DFT results

[r2SCAN+rVV10] Ca6Sn2NSe in Fm-3m, #225: lightness in the CIE L*a*b* color space = 68, a* = -5, CIELAB yellow-blue coordinate b* = 4, chroma in the CIE L*a*b* colour space = 6
[r2SCAN+rVV10] La5YO9 in P3m1: E_f = -3.75 eV/atom
[r²SCAN] Rb2MgHg3F12 in R-3m: calculated band gap in the presence of spin-orbit coupling = 0.00 eV
[r2SCAN+rVV10] glassy Te53Ge25Ga22 (remark: a learned potential made the glass): high-frequency dielectric constant ε∞ = 13.7, static dielectric constant ε0 = 21.9
[r2SCAN+rVV10] CsBa6Ti3Ru2O18 in P-3m1, #164: E_f = -2.77 eV/atom
[r²SCAN] Ti3Pd2Si3 in Cmcm, #63: product of resistivity and electron mean free path along the least favourable axis = 25.1 ×10⁻¹⁶ Ω m²
[HSE06] SrCaMn2O6 in Pmc21: calculated band gap = 2.31 eV
[MACE-MPA-0 (machine-learned potential)] CaZr2SO8 in Cmmm, #65 (remark: without LO-TO splitting): ω_max(Γ) = 734 cm^-1
[r2SCAN+rVV10] cubic Sc2O3 (100) deposited on orthorhombic Sr3GeO (010): minimum atom–atom distance between film and substrate = 1.96 angstrom
[r²SCAN] CaPdAl in Pbcm, #57: ħω_p (intraband, unscreened) = 3.81 eV, smallest principal Drude plasma energy ħω_p = 2.41 eV, lowest-energy plasmon = 11.66 eV, localized surface plasmon resonance quality factor −ε1/ε2 at 633 nm = 0.47, solar energy absorption of an opaque layer = 38 %, VLT (10 nm film) = 32 %
[r²SCAN] Ba4CaCu3O9 in Pm-3n, #223, at T = 300 K: frequency at which the normalised accumulated lattice thermal conductivity reaches 50% = 59 cm^-1, frequency at which the normalised accumulated lattice thermal conductivity reaches 90% = 282 cm^-1
[r²SCAN] CaAl2Si6O16 in P1: modulus of elasticity in shear = 28.6 GPa, tensile modulus = 60.7 GPa, ν = 0.06, mass density = 2.45 g/cm³, K = 18.5 GPa, universal anisotropy index A^U = 1.7
[r²SCAN] molybdenum diphosphide (MoP2) in C2/m, #12: modulus of elasticity in shear = 125 GPa, tensile modulus = 307 GPa, ν = 0.22, mass density = 5.97 g/cm³, K = 184 GPa, universal anisotropy index A^U = 0.34 [measured: MoP2 (Cmc21): bulk modulus = 238 GPa (equation-of-state fit to compression data)]
[r²SCAN] BaIn2O4 in Pnma, #62, at T = 600 K: lattice component of thermal conductivity (κl) = 3.1 W/(m K), kL (no isotope scattering) = 3.1 W/(m K), κph with boundary scattering for 100 nm grains = 2.6 W/(m K), lattice thermal diffusivity = 1.1 mm²/s, isochoric volumetric heat capacity = 2.78 MJ/(m³ K), anharmonic phonon line width in % of frequency (heat-capacity-weighted average) = 4.9
[r2SCAN+rVV10] TaWS4 in Cmm2, #35: average volume per atom = 19.0 A^3/atom
[r2SCAN+rVV10 with HSE06 band edges] orthorhombic BaCu2S2 (100)/monoclinic AsS2 (100) interface: hole barrier from BaCu2S2 into AsS2 = 0.57 eV, electron barrier from AsS2 into BaCu2S2 = 0.55 eV
[r²SCAN] Rb2Ti(BO3)2 in R-3m, #166: convex hull distance ΔE_hull = 24 meV atom⁻¹, cohesive energy Ec = 5.92 eV/atom, mass density = 3.94 g/cm³
[r2SCAN with HSE06 band edges] 3C-silicon carbide, substitutional Cr on the Si site: transition level ε(+2/+1) measured from the VBM = 0.15 eV, transition level ε(+2/+1) measured down from the CBM = 2.08 eV, transition level ε(+1/0) measured from the VBM = 0.59 eV, transition level ε(+1/0) measured down from the CBM = 1.64 eV [measured: SiC (4H, P63mc): defect level below the conduction band = 0.74 eV (for Cr, donor), defect level below the conduction band = 0.18 eV (for Cr, donor)]
[HSE06] NiAuSn4 in P4/mmm, (101) surface, 14.9 Å film: calculated band gap = 0.00 eV
[r²SCAN] Rh2TaGe in Cmcm: real part of the dielectric constant at a wavelength of 633 nm = 14, imaginary dielectric function ε2(633 nm) = 21
[r²SCAN] Ba2Ag2Al3 in C2/m, #12: E_f = -0.24 eV/atom
[PBEsol] PdNi4 in I4/m, #87: average volume per atom = 11.3 A^3/atom
[HSE06] Pb2Hg2Zn3Te7 in R3m: calculated minimum direct band gap = 1.442 eV
[r2SCAN shifted to the HSE06 gap with spin–orbit coupling] CsRb2Au3 in P4/mmm, #123: refractive index perpendicular to the c axis at 589 nm = 3.21, c-axis refractive index at 589 nm = 3.24